First-principles data

ZrBi2SrO6 (space group R3, no. 146), holes by r2SCAN + SOC (remark: The holes are so heavy that they may hop rather than move in bands, which the calculation assumes) -> maximum power factor per unit relaxation time (PF/τ) at 300 K 10 ×10¹⁰ W/(m K² s), maximum power factor per unit relaxation time (PF/τ) at 600 K 7.4 ×10¹⁰ W/(m K² s), maximum power factor per unit relaxation time (PF/τ) at 900 K 6.0 ×10¹⁰ W/(m K² s)
GaZnBa2N (space group P21/m, no. 11) by r2SCAN+rVV10 -> Ba 5d PDOS at EF (states/eV/Ba atom) 0.28, Zn 3d PDOS at EF (states/eV/Zn atom) 0.020, Ga 4s PDOS at EF (states/eV/Ga atom) 0.024, Ga 4p PDOS at EF (states/eV/Ga atom) 1.11, N 2p PDOS at EF (states/eV/N atom) 0.21
PtCaGeSi2 (space group I4mm, no. 107) by PBEsol -> E_f -0.7 eV/atom
CuAuSc (space group Cmcm, no. 63), with the lattice vectors of ScNiCu by PBEsol -> room-temperature resistivity 12 micro-ohm cm
half-Heusler NiDySb by HSE06 (remark: 4f levels left out) -> theoretical electronic band gap 0.5 eV [experimental value: band gap 0.13 eV (quoted experiment)]
PtK2As2 (space group Cmcm, no. 63), (110) surface plane by r2SCAN -> surface energy σ 0.2 J m-2
WNb2TiC2 (space group Pm, no. 6), silicon dopant on a carbon site (next to 5 Nb and 1 Ti), substituted fraction x = 1/8 by HSE06 (remark: doubtful: it includes the strain energy of another functional's geometry) -> energy of substitution 3.6 eV
trigonal Mg3As2 by HSE06 -> mean atomic volume 21 Å³/atom [experimental value: Mg3As2 (Pn-3m): volume 22.70 Å³/atom (diffraction)]